r2SCAN+rVV10 predicts that PdSBr<sub>3</sub> [C2/c, monoclinic] has a volume of 28 Å3/atom.
DFT (r2SCAN) gives Hf4TiTe4 [I4/m] a volume of 24 Å3/atom.
DFT (r2SCAN) gives TaSc<sub>2</sub>CuN<sub>4</sub> [P2<sub>1</sub>/c, monoclinic] a volume of 12 Å3/atom.
DFT (r2SCAN) gives Y<sub>3</sub>Mg<sub>5</sub> [I4/mmm, tetragonal] a volume of 26 Å3/atom.
hybrid DFT (HSE06) predicts that NiPt<sub>2</sub>CoMn<sub>2</sub> [P4mm, tetragonal] (remark: not the ground state; doubtful: the cell isn't fully relaxed) has a volume of 14 Å3/atom.
DFT (PBEsol) gives GaBAs<sub>2</sub> [P3m1, trigonal] (biaxial ε<sub>∥</sub> = +2.4%, (0001) plane) a volume of 19 Å3/atom.
DFT (r2SCAN) gives ZnCa<sub>3</sub>Ge<sub>3</sub> [Imm2, orthorhombic] a volume of 24 Å3/atom.
r2SCAN+rVV10 predicts that Ag<sub>3</sub>CeBr<sub>2</sub>Cl<sub>6</sub> [C2/m, monoclinic] has a volume of 26 Å3/atom.
r2SCAN+rVV10 gives Tl<sub>2</sub>AsF<sub>5</sub> [Cmcm, orthorhombic] a volume of 17 Å3/atom.
r2SCAN+rVV10 gives BiTlSe<sub>2</sub> [R-3m, rhombohedral] a volume of 29 Å3/atom.
r2SCAN+rVV10 gives PaAcSr<sub>2</sub>Sb<sub>4</sub> [P2/m, monoclinic] a volume of 36 Å3/atom.
DFT (r2SCAN) predicts that AlPa<sub>2</sub>C [P6<sub>3</sub>/mmc, hexagonal] has a volume of 20 Å3/atom.
hybrid DFT (HSE06) predicts that ferroelectric NbLiO<sub>3</sub> [R3c, rhombohedral] (biaxial ε<sub>∥</sub> = -0.5%, (11-20) plane) has a volume of 10 Å3/atom. In experiments on unstrained NbLiO3 (R3c), the volume is 10.55 Å³/atom (diffraction).
DFT (PBEsol) predicts that Zr<sub>4</sub>N<sub>3</sub> [R3m, rhombohedral] (biaxial ε<sub>∥</sub> = -1.6%, (0001) plane) has a volume of 13 Å3/atom.
r2SCAN+rVV10 gives pentahydrite (MgSO<sub>4</sub>·5H<sub>2</sub>O) a volume of 8 Å3/atom.
DFT-LDA predicts that Sn<sub>4</sub>CuPd<sub>2</sub> [R-3m, rhombohedral] has a volume of 20 Å3/atom.
BLYP predicts that Cd<sub>3</sub>PtBa [I4mm, tetragonal] has a volume of 28 Å3/atom.
DFT (r2SCAN) gives TaLaN<sub>3</sub> [C2/m, monoclinic] a volume of 16 Å3/atom.
DFT (r2SCAN) predicts that AlFe<sub>2</sub>Y [Pmma, orthorhombic] has a volume of 17 Å3/atom.
Stillinger-Weber (force field) gives zinc-blende CdSe [F-43m, cubic] (uniaxially strained by +0.75% along [111]) a volume of 28 Å3/atom. In experiments on unstrained CdSe (P63mc), the volume is 28.05 Å³/atom (diffraction).
r2SCAN+rVV10 predicts that NbLaS<sub>4</sub> [P-1, triclinic] has a volume of 22 Å3/atom.
mBEEF gives NiP2 [Pnnm] a volume of 13 Å3/atom. In the lab, NiP2 (C2/c) shows a volume of 14.59 Å³/atom (diffraction).
DFT-LDA gives PdTi<sub>6</sub>As<sub>2</sub> [P-62m, hexagonal] a volume of 15 Å3/atom.
r2SCAN+rVV10 gives C<sub>3</sub>H<sub>3</sub>IO<sub>2</sub> [Cmce, orthorhombic] (under 2 GPa pressure) a volume of 12 Å3/atom. In the lab, C3H3IO2 (Cmce) at ambient pressure shows a volume of 13.97 Å³/atom (213 K, diffraction).